Calculated properties

When WScSr2O6 in R-3, #148 is calculated with DFT-HSE06, the theoretical least direct gap is 1.37 eV.

We ran DFT-HSE06 on MoMnLaCaO6 in Pc, #7 and found that its theoretical least direct gap is 1.89 eV.

When CrLiFr2F6 in P-3m1, #164 is calculated with DFT-HSE06, the theoretical least direct gap is 6.03 eV and the theoretical band gap with spin-orbit coupling is 5.98 eV.

When Ta2Zn3O8 in C2/c, #15 is calculated with DFT-HSE06, the theoretical least direct gap is 5.46 eV, the theoretical band gap with spin-orbit coupling is 5.46 eV and the theoretical least direct gap with spin-orbit coupling is 5.46 eV. Measurements on Ta2Zn3O8 (C2/c) find a band gap of 4.5 eV (powder, UV-Vis diffuse reflectance).

We ran DFT-HSE06 on Mn2Fe3TiP6O24 in P1, #1 and found that its theoretical least direct gap is 1.23 eV.

We ran DFT-HSE06 on CeLaLi2Se4 in P2/m, #10 and found that its theoretical least direct gap is 2.37 eV.

We ran DFT-HSE06 on CsErZnSe3 in Cmcm (remark: 4f levels left out) and found that its theoretical least direct gap is 3.13 eV. When it is measured, the optical gap is 2.56 eV (for the face normal to the 10.9 Å axis, at an unstated temperature, by optical absorption, on a single crystal).

When BiDy3Cs4Se2S6 in R-3m, #166 is calculated with DFT-HSE06 (remark: 4f levels left out), the theoretical least direct gap is 3.19 eV.

We ran DFT-HSE06 on SmNaCl4 in P-1, #2 (remark: 4f levels left out) and found that its theoretical least direct gap is 5.75 eV.

We ran DFT-HSE06 on GaZn3LuO6 in R3m, #160 and found that its theoretical least direct gap is 3.29 eV, its theoretical band gap with spin-orbit coupling is 3.28 eV and its theoretical least direct gap with spin-orbit coupling is 3.28 eV.

We ran DFT-HSE06 on PdNiLi4O6 in C2, #5 and found that its theoretical least direct gap is 3.00 eV and its theoretical band gap with spin-orbit coupling is 2.71 eV.

When YSeI in Pmmn is calculated with DFT-HSE06, the theoretical least direct gap is 3.06 eV, the theoretical band gap with spin-orbit coupling is 2.84 eV and the theoretical least direct gap with spin-orbit coupling is 2.84 eV.

When CrInSe3 in Pnma, #62 is calculated with DFT-HSE06, the theoretical least direct gap is 1.94 eV.

We ran DFT-HSE06 on Pb2VO(AsO4)2 in P21/c and found that its theoretical least direct gap is 2.75 eV and its theoretical band gap with spin-orbit coupling is 2.72 eV.

When CrMnCa2N4 in Pmmn, #59 is calculated with DFT-HSE06, the theoretical least direct gap is 1.40 eV.

We ran DFT-HSE06 on CaH4P2O8 in P-1 and found that its theoretical least direct gap is 7.02 eV and its theoretical band gap with spin-orbit coupling is 7.02 eV.

When PuNiRa2O6 in Fm-3m, #225 is calculated with DFT-HSE06, the theoretical least direct gap is 2.46 eV.

We ran DFT-HSE06 on C14H10Au2CuN6 in P2_1/c, #14 and found that its theoretical least direct gap is 3.96 eV and its theoretical band gap with spin-orbit coupling is 3.95 eV.

We ran DFT-HSE06 on C4H4Al2Br6N2 in P21/c and found that its theoretical least direct gap is 3.08 eV and its theoretical band gap with spin-orbit coupling is 2.95 eV.

We ran PBE0 on TbRbSe2 in R-3m, #166 (at the r2SCAN+rVV10 geometry) (remark: 4f levels left out) and found that its theoretical least direct gap is 4.19 eV.

When FeNa2F5 in C2/c, #15 is calculated with DFT-HSE06, the theoretical least direct gap is 5.01 eV, the density is 3.01 g/cm³ and the energy above competing phases is 6 meV/atom.

When CuY2KBr8 in P-1, #2 is calculated with DFT-HSE06, the theoretical least direct gap is 3.43 eV and the theoretical band gap with spin-orbit coupling is 3.41 eV.

When Mg2BaP2 in I4/mmm, #139 is calculated with HSEsol, the theoretical least direct gap is 1.84 eV, the theoretical band gap with spin-orbit coupling is 1.15 eV, the density is 3.53 g/cm³ and the energy above competing phases is 34 meV/atom.

We ran DFT-HSE06 on BaRuCl6 in C2/c and found that its theoretical least direct gap is 1.95 eV.

We ran DFT-HSE06 on Na3PtIn3O8 in C2/m and found that its theoretical least direct gap is 3.30 eV.

When La3AsO3 in C2/m, #12 is calculated with DFT-HSE06, the theoretical least direct gap is 1.80 eV and the theoretical band gap with spin-orbit coupling is 1.69 eV.

We ran DFT-HSE06 on B1 BaO and found that its theoretical least direct gap is 3.32 eV. Measurements on it find a smallest direct gap of 3.98 eV (NaCl type, single crystal, 2 K, direct gap at X point).

When WAg3Cl8 in C222, #21 is calculated with DFT-HSE06, the theoretical least direct gap is 1.19 eV.

We ran DFT-HSE06 on KSiON in Ima2, #46 and found that its theoretical least direct gap is 4.69 eV.

When BiCdBaF in P4/nmm, #129 is calculated with DFT-HSE06, the theoretical least direct gap is 0.75 eV, the theoretical band gap with spin-orbit coupling is 0.11 eV and the theoretical least direct gap with spin-orbit coupling is 0.11 eV.

When Sn2ScKBr8 in P2/m, #10 is calculated with DFT-HSE06, the theoretical least direct gap is 3.02 eV, the theoretical band gap with spin-orbit coupling is 2.92 eV and the theoretical least direct gap with spin-orbit coupling is 2.96 eV.

We ran DFT-HSE06 on Ga4SnO8 in C2/m and found that its theoretical least direct gap is 4.10 eV, its theoretical band gap with spin-orbit coupling is 4.06 eV, its density is 5.81 g/cm³ and its energy above competing phases is 2 meV/atom.